First-principles data

## BaCu₂O₄ [P2/m, No. 10]
r2SCAN results
V/N: 15.7 Å³/atom

## AgF₆KTi [P312, No. 149]
r2SCAN results
V/N: 17.2 Å³/atom

## O (oxygen) [P4₂/mnm, No. 136], external pressure of 4.5 GPa
rVV10 results
remark: doubtful: two programs disagree under rVV10
V/N: 12.7 Å³/atom

## chalcopyrite CuGaS2 [I-42d]
HSEsol results
V/N: 18.3 Å³/atom
experiment: volume 18.75 Å³/atom (diffraction)

## HfSn3Zr4N2 [Fmmm]
r2SCAN results
V/N: 19.5 Å³/atom

## KGaS₂ (potassium gallium disulfide) [C2, No. 5]
HSE06 results
V/N: 31.4 Å³/atom

## Ga₅InP₆ [P31m, No. 157]
PBEsol results
V/N: 20.9 Å³/atom

## CuSeO₄ (cupric selenate) [P-1, No. 2]
r2SCAN results
V/N: 13.8 Å³/atom

## BiNbO₃ [P-1, No. 2]
r2SCAN+rVV10 results
V/N: 15.9 Å³/atom

## OsPdS₃ [Pca2₁, No. 29]
r2SCAN+rVV10 results
V/N: 15.5 Å³/atom

## Al₂S₂Se₂Zn [Pm, No. 6]
r2SCAN results
V/N: 23.1 Å³/atom

## ilmenite nickel titanium oxide [R-3, No. 148]
rev-vdW-DF2 results
V/N: 10.0 Å³/atom
experiment: volume 10.08 Å³/atom (diffraction)

## Ge₂IrNi₃Si₂ [Pm, No. 6], +1.2% uniaxial deformation along [001]
PBEsol results
V/N: 13.2 Å³/atom

## AuIrZnZr [I-4m2, No. 119]
PET-OMat-S (machine-learned potential) results
V/N: 16.8 Å³/atom

## Pd5Pt3 [I-4m2]
r2SCAN results
V/N: 15.0 Å³/atom

## Cs3K2NaI6 [C2/m]
r2SCAN+rVV10 results
V/N: 47.2 Å³/atom